DFT results

Experimentally, BiTeBr (P3m1) has a band gap of 0.6 eV (polar trigonal layered, optical spectroscopy).
Q: What does vdW-DF3-opt2 give for bismuth tellurobromide (P3m1, #156)?
A: The calculated bandgap is 1.0 eV.

Q: What does HSE06 give for Li₄CeSi₂ (R3̄m, #166)?
A: The calculated bandgap is 0.2 eV.

Q: What does PBEsol give for In₂Al₃As₅ (I4̄m2, #119) (+2.25% shear strain between [100] and [001])?
A: The calculated bandgap is 0.8 eV.

Q: What does HSE06+D3 give for PbFCl-type barium fluoroiodide?
A: The calculated bandgap is 4.8 eV.

Task: estimate the r²SCAN+rVV10 result for Zr₂CN (R3̄m, #166).
Answer: calculated bandgap 0.0 eV

Task: estimate the HSE06 result for ZrCuSiAs-type CaFeAsH.
Answer: calculated bandgap 0.8 eV

Task: estimate the r²SCAN result for WMoCuAl₅ (P4/mmm, #123).
Answer: calculated bandgap 0.0 eV

Task: estimate the vdW-DF-cx result for AuIn2Sn (P-6m2) (on the lattice of AuAg2Sn).
Answer: calculated bandgap 0.0 eV

Task: estimate the GW (G0W0@PBEsol) result for KScTe2 (R-3m).
Answer: calculated bandgap 1.9 eV

Experimentally, Cu2WS4 (I-42m) has a band gap of 2.1 eV (powder, diffuse reflectance).
Q: What does HSE06 give for I-copper tungsten sulfide (I4̄2m, #121)?
A: The calculated bandgap is 2.5 eV.

Task: estimate the DD-r²SCANH with spin-orbit coupling result for Sr₂ZrO₄ (Pbca, #61).
Answer: calculated bandgap 6.5 eV

Experiment gives MgZnO2 (alloy, P63mc) a band gap of 4.5 eV (film).
Q: What does HSE06@PBE give for MgZnO₂ (P3m1, #156)?
A: The calculated bandgap is 3.6 eV.

In the lab, Mo3Pt (Pm-3n) shows a band gap of 0 eV (A15, a metal, no gap).
Task: estimate the r²SCAN result for A15 Mo3Pt (Pm-3n).
Answer: calculated bandgap 0.0 eV

Experiment gives unstrained ZnTe (F-43m) a band gap of 2.2 eV (approximate).
Q: What does HSE06@PBE give for zinc telluride (+0.5% biaxial strain in the (110) plane)?
A: The calculated bandgap is 2.2 eV.

Task: estimate the HSE06 result for NaCaAs (P4/nmm, #129).
Answer: calculated bandgap 1.7 eV

Task: estimate the HSE06 result for rubidium niobate (P4mm, #99).
Answer: calculated bandgap 3.1 eV

Task: estimate the PBE result for NaCl-type terbium phosphide (remark: 4f levels left out).
Answer: calculated bandgap 0.0 eV

Q: What does HSE06 give for RbLiAu₂Te₂ (Cmme, #67)?
A: The calculated bandgap is 1.9 eV.

Task: estimate the HSE06 result for AuTaCl₇ (P1, #1).
Answer: calculated bandgap 2.3 eV

Q: What does r²SCAN give for K₃NiOTe (P2₁, #4)?
A: The calculated bandgap is 0.6 eV.

Task: estimate the HSE06@PBE result for zinc metagermanate (R3̄c, #167).
Answer: calculated bandgap 3.4 eV

Q: What does HSE06 give for Rb₂NaTlF₆ (Fm3̄m, #225)?
A: The calculated bandgap is 5.7 eV.

Task: estimate the r²SCAN+rVV10 result for SrCaTi₂O₆ (Pmn2₁, #31).
Answer: calculated bandgap 2.7 eV

Q: What does HSE06 give for TiRuTe (F-43m)?
A: The calculated bandgap is 1.7 eV.

Task: estimate the HSE06 result for Li₂MnTeSe (I2₁2₁2₁, #24).
Answer: calculated bandgap 3.2 eV

In experiments on NbFeSb (F-43m), the band gap is 0.51 eV (at an unstated temperature, from high-temperature transport measurements).
Task: estimate the HSE06 result for NbFeSb (F-43m).
Answer: calculated bandgap 1.2 eV

Task: estimate the PBEsol result for La₄Pt₃ (I4̄3d, #220).
Answer: calculated bandgap 0.0 eV

As measured, Sb2Te2Se (alloy, R-3m) has a band gap of 0.42 eV (98 K, FTIR).
Task: estimate the HSE06 result for Sb₂Te₂Se (R3m, #160).
Answer: calculated bandgap 0.3 eV

Q: What does PBE0 give for In₄P₃Sb (P4̄3m, #215)?
A: The calculated bandgap is 1.2 eV.

Task: estimate the HSE06 result for K₂TeS₂ (Cmc2₁, #36).
Answer: calculated bandgap 1.8 eV

Experimentally, Mg2GeO4 (spinel, Fd-3m) has an optical gap of 5.1 eV (film, spectroscopic ellipsometry).
Task: estimate the HSE06@PBE result for gamma-magnesium orthogermanate (+2.25% biaxial strain in the (001) plane, other dimensions held).
Answer: calculated bandgap 4.8 eV

Task: estimate the HSE06@PBE result for SrGaSiH (P3m1).
Answer: calculated bandgap 0.9 eV